Simulation summary

When SrMn2O4 (space group Pmmn) is calculated with HSE06, the magnitude of the largest Mn magnetic moment within atomic spheres is 3.30 μB. When Ag2Ir3O8 (space group C2/m) is calculated with r2SCAN, the formation energy is -0.61 eV per atom. We ran r2SCAN+U+rVV10 on CoMnO4 (space group Pmc2_1) (evaluated at temperature T = 600 K) and found that its median MFP of heat-carrying phonons is 31 nm, its median velocity of the phonons responsible for heat conduction is 5.1 km/s and its median lifetime of heat-carrying phonons is 5.9 ps. When Fe6RhIr (space group P4/mmm) is calculated with r2SCAN, the Re(ε) at 633 nm is -4.7 and the imaginary part of the dielectric function at 633 nm is 25. When Hg3Bi2S2Cl8 (space group C2/m) (+0.8% biaxial strain in the (100) plane) is calculated with r2SCAN+D3(BJ), the unit-cell parameter a is 12.98 Å, the unit cell dimension b is 7.486 Å, the length of lattice vector c is 9.365 Å, the calculated density is 5.628 g/cm^3, the nearest-neighbor distance averaged over all atoms is 2.591 Å and the d_min(Hg–first shell) is 2.398 Å. Experimentally, Hg3Bi2S2Cl8 (C2/m) has a = 12.938, b = 7.383, c = 9.261 Å (on the paper's own axes). Experimentally, unstrained Hg3Bi2S2Cl8 (monoclinic) has a density of 5.744 g/cm³ (calculated from X-ray cell). When Sr2InZrS5 (space group Cmc21) is calculated with r2SCAN, the formation energy is -1.77 eV per atom. When Ba2CaCo2O6 (space group R-3m) is calculated with r2SCAN+U shifted to the HSE06 gap, the refractive index n (λ → ∞) is 1.94, the ε_inf is 3.78, the real refractive index (589 nm) is 2.01, the Δn(λ → ∞) is 0.226, the birefringence at 589 nm is 0.276 and the νd is 20. When Mg2Zr2Ag (space group I4/mmm) is calculated with r2SCAN, the formation energy is -0.10 eV per atom. When a Pt3Si(10-1) [C2/m] contact to CuGaSe2(110) [I-42d] is calculated with r2SCAN+rVV10 with HSE06 band edges (remark: this method failed a lab check: a barrier's change between two metals on one substrate), the electron Schottky barrier is 0.64 eV and the hole Schottky barrier is 0.73 eV. When HfPS (space group Immm) is calculated with HSE06, the calculated density is 7.61 g/cm^3 and the signed distance to the hull of all other phases (positive above) is -10 meV/atom. When B20 FeGe (space group P213) is calculated with r2SCAN, the Fe–Ge nearest-neighbor distance is 2.39 Å. When a film of InN(0001)A [P6_3mc] on KPrS2(0001) [R-3m] is calculated with r2SCAN+rVV10 with HSE06 band edges (remark: 4f levels left out), the VBO (film relative to the substrate) is 0.473 eV and the CBO (film relative to the substrate) is -1.92 eV. We ran HSE06 on RhPt2Al3 (space group P4/mmm) and found that its mean density of states in a window of roughly ±0.2 eV centred on EF is 0.285 states/eV per atom. When ScCo2SiC (space group Cmcm) is calculated with r2SCAN, the resistivity × MFP, worst axis is 26.6 ×10⁻¹⁶ Ω m². We ran HSE06 + spin-orbit coupling on AlAs0.3125P0.6875/In0.1875Al0.8125P on In0.1875Al0.8125P(001) and found that its CBO (second layer relative to the first layer) is 0.070 eV, its VBO (first layer relative to the second layer) is 0.096 eV, its calculated band gap of the first layer is 2.070 eV and its calculated band gap of the second layer is 2.236 eV. We ran r2SCANh on CuGa15As15I (space group Cm) and found that its calculated energy gap is 1.16 eV. When SnGe2 (space group P-3m1) is calculated with LDA, the mean density of states in a window of roughly ±0.2 eV centred on EF is 0.038 states/eV per atom. We ran r2SCAN on Ni7Co (space group R-3m) (on the lattice of Mn7Co) and found that its calculated energy gap is 0.00 eV. When ScNi6P4 (space group P-6m2) is calculated with r2SCAN, the electric field gradient Vzz at Sc is -1.83 ×10²¹ V/m², the Sc quadrupolar asymmetry parameter ηQ is 0.00, the magnitude of the Sc quadrupole coupling constant is 9.71 MHz and the position of the highest-frequency peak in the scandium NQR spectrum is 2.08 MHz. When Rh4CuAl3 (space group R-3m) is calculated with r2SCAN, the resistivity × MFP, worst axis is 14.5 ×10⁻¹⁶ Ω m². We ran HSE06 on VWO4 (space group I4_1md) and found that its magnitude of the largest V magnetic moment within atomic spheres is 1.57 μB and its magnitude of the largest W magnetic moment within atomic spheres is 0.47 μB. We ran r2SCAN+rVV10 on NaSnN (space group P6_3mc) and found that its elastic shear modulus is 38.4 GPa, its Young's modulus is 95.6 GPa, its Poisson's ratio σ is 0.24, its calculated density is 5.01 g/cm^3, its bulk modulus is 58.7 GPa and its universal elastic anisotropy index is 2.1. When a (100)-oriented surface of Sn3Ge (space group P-4m2) (a half-occupied layer of SnGe termination above 2 Sn) is calculated with r2SCAN, the work function Φ is 4.64 eV. When scacchite (MnCl2) (space group R-3m) is calculated with revTPSS, the calculated minimum direct band gap is 2.58 eV.